As measured, La2MoO6 (I-42m) has a band gap of 3.65 eV (powder, absorption edge from reflection spectrum). Calculations on La<sub>2</sub>MoO<sub>6</sub> [P-3] with HSE yield a calculated band gap of 3.42 eV. Calculations on Ba4WN4I2 [P21] with r2SCAN+rVV10 yield a volume of 27.9 Å³ per atom.